Computed values

| Compound | Symmetry | Case | Theory | Remark | Result | experimental value |
|---|---|---|---|---|---|---|
| Cl6LaNa2Tl | R3, #146 | - | r2SCAN+rVV10 | - | electron effective mass for density of states calculations 42 m₀; conduction band effective density of states Nc at 300 K 6.9e+21 cm⁻³; energy of the next conduction band above the lowest one 0.01 eV; effective mass of holes 4.8 m₀; DOS effective mass m*_DOS (holes) 5.2 m₀; effective density of states in the valence band at 300 K 3e+20 cm⁻³ | - |
| CaGa3Pt | I4mm, #107 | - | r²SCAN | - | cell volume per atom 19 Å3/atom | - |
| CNdRh3 | Pm-3m, #221 | holes | HSE06 | - | S (900 K, doping 1e+18 cm⁻³) -9 μV/K; S (900 K, doping 1e+19 cm⁻³) -9 μV/K; S (900 K, doping 1e+20 cm⁻³) -8 μV/K; S (900 K, doping 1e+21 cm⁻³) 6 μV/K | - |
| tetragonal CuAlS2(110) with a cubic Gd2O3(110) overlayer | - | - | r2SCAN+rVV10 with HSE06 band edges | 4f levels left out | VBO (film − the substrate) -2.62 eV; CBO (film − the substrate) -0.37 eV | - |
| GeNbRh | Pnma, #62 | - | HSE06 + SOC | - | undoped c-axis Seebeck coefficient at 300 K 17 μV/K; undoped c-axis Seebeck coefficient at 600 K 19 μV/K; undoped c-axis Seebeck coefficient at 900 K 17 μV/K | - |
| GaMg5Sn4 | P4/mmm, #123 | - | r²SCAN | - | gallium 4s occupation number per atom 1.6; barycentre of the filled part of the Ga 4s band referenced to the Fermi energy -5.90 eV; gallium 4p occupation number per atom 2.8; barycentre of the filled part of the Ga 4p band referenced to the Fermi energy -2.83 eV; tin 5s occupation number per atom 1.7; barycentre of the filled part of the Sn 5s band referenced to the Fermi energy -7.20 eV | - |
| AsMnO6Sr2 | I4/m, #87 | neutral manganese-site vacancy (V(Mn)), 40-atom simulation cell | EV93 | - | total magnetization of the cell 8.998 μ_B; largest on-site spin moment 2.733 μ_B | - |
| Mo8N18Ta3(010) | Amm2, #38 | - | r²SCAN | - | work function Φ 3.8 eV | - |
| ZrWAl | Imma | - | r²SCAN | - | second-order elastic constant C44 108 GPa; second-order elastic constant C55 93.0 GPa; second-order elastic constant C66 77.9 GPa | - |
| AgBi2Pt(10-10) | P-3m1, #164 | film 11.5 angstroms in thickness | PBEsol | - | surface energy γ 0.7 J/m² | - |
| Ni(OH)2 | Cm | - | HSE06 | - | computed band gap Eg 5.0 eV | Ni(OH)2 (P-3m1): band gap = 3.5 eV (powder, UV-Vis diffuse reflectance edge) |
| Mg2P2Zn | P3m1, #156 | - | evGW0 from r2SCAN | - | evGW0 direct band gap 2.45 eV | - |
| LaO8V2Y | I-4m2, #119 | - | r²SCAN | - | NLO coefficient d_powder 0.49 pm/V; largest second-harmonic generation d coefficient for all-parallel polarisations 0.67 pm/V; Miller's ratio 0.019 pm/V | - |
| Hf2N2O | I4/mmm, #139 | silicon on the nitrogen site (Si(N)) | r2SCAN with HSE06 band edges | - | number of unpaired electrons in the +3 charge state 0.00; number of unpaired electrons in the +2 charge state 1; number of unpaired electrons in the +1 charge state 0.00 | - |
| Pd9YZn2 | P4/mmm, #123 | - | r²SCAN | - | real part ε1 of the complex permittivity for 633 nm light 0.95; imaginary part of the dielectric constant at a wavelength of 633 nm 19 | - |
| Mn2PdPt3 | Pmc21 | - | r²SCAN | - | Vzz(Pd) -2.93 ×10²¹ V/m²; palladium electric field gradient (EFG) asymmetry parameter 0.43; Pd quadrupolar coupling magnitude 46.8 MHz; highest NQR transition frequency for Pd 13.6 MHz | - |
| CuZn2(AsO4)2 | P-1 | - | r²SCAN | - | arsenic 4p occupation number per atom 1.2; band center ε_4p − E_VBM of occupied As states -5.27 eV; oxygen 2p occupation number per atom 5.1; band center ε_2p − E_VBM of occupied O states -3.11 eV | - |
| As2SrZn | Pnma, #62 | - | r²SCAN | - | DOS at EF 0.059 per eV per atom | - |
| N13Sc4Ti20 | C2/m, #12 | - | r²SCAN | - | elastic shear modulus 128 GPa; E-modulus 317 GPa | - |
| Tl2HfZrS4Cl2 | Pm | - | PBEsol | doubtful | directional harmonic mean hole mass ⟨1/mh*⟩⁻¹ 0.782 m₀ | - |
| Sc5NiAl4 | P4/mmm | - | r²SCAN | - | formation energy from the elements -0.5 eV atom⁻¹ | - |
| Cu2InSn | Amm2 | - | PET-OMat-S (machine-learned potential) | without LO-TO splitting | highest optical phonon frequency at Γ 186 cm-1 | - |
| SnC | Cm | - | r²SCAN | - | cell volume per atom 16 Å3/atom | - |
| Ge2IrMg4Rh | P-6m2, #187 | - | r²SCAN | - | germanium 4p occupation number per atom 3.5; barycentre of the filled part of the Ge 4p band referenced to the Fermi energy -3.43 eV | - |
| N | P63/mmc | +3% uniaxial strain along [11-20] | HSE06+D3 | - | lattice parameter a 3.664 Å; crystal density 1.062 g/cc; nearest-neighbor distance averaged over all atoms 1.102 Å; shortest N nearest-neighbour distance 1.102 Å; longest N bond length in the first coordination shell 1.102 Å; mean ε_trans -0.921 % | unstrained N2 (β, hcp, P63/mmc): a = 4.039 Å (45 K, X-ray diffraction); unstrained N2 (β, hexagonal, P63/mmc): density = 0.995 g/cm³ (X-ray) |
| Ge3Mn3O15Sr4 | P63/m, #176 | - | r2SCAN+U | - | Vzz(Mn) -1.38 ×10²¹ V/m²; manganese electric field gradient (EFG) asymmetry parameter 0.58; Mn quadrupolar coupling magnitude 11.0 MHz; highest NQR transition frequency for Mn 3.13 MHz; Vzz(Ge) 4.21 ×10²¹ V/m²; germanium electric field gradient (EFG) asymmetry parameter 0.03 | - |
| Ba2GeO2Te2 | P21/m, #11 | - | r2SCAN+rVV10 | - | second-order elastic constant C44 16.7 GPa; second-order elastic constant C55 25.1 GPa; second-order elastic constant C66 23.2 GPa; second-order elastic constant C15 -3.2 GPa; second-order elastic constant C25 2.3 GPa; second-order elastic constant C35 -0.3 GPa | - |
| AlB2-type ScB2 | P6/mmm | - | HISS | - | DOS near EF (about ±0.4 eV) 0.205 states/eV per atom | - |
| BeSe2Zn | Cm, #8 | uniaxially strained by +0.8% along [010] | r²SCAN | - | directional harmonic mean hole mass ⟨1/mh*⟩⁻¹ 0.389 m₀; ΔE vs. the undeformed cell 0.371 meV/atom; applied uniaxial stress (σ > 0 for tension) 0.833 GPa | - |
| HgO6Se2Tl2 | R-3m, #166 | - | HSE06 | - | computed band gap Eg 3.3 eV | - |
| BaNb8O14 | Pbam, #55 | neutral oxygen-site vacancy (V(O)), O-rich environment, lattice site 4h, frac. coords 0.23 0.68 0.5 | r²SCAN | - | defect formation energy without geometry optimisation 5.35 eV; change in total magnetization 0.0 μ_B | - |
| Cl8Li2MnTl | P-1, #2 | - | r2SCAN+U | - | formation energy from the elements -1.4 eV atom⁻¹ | - |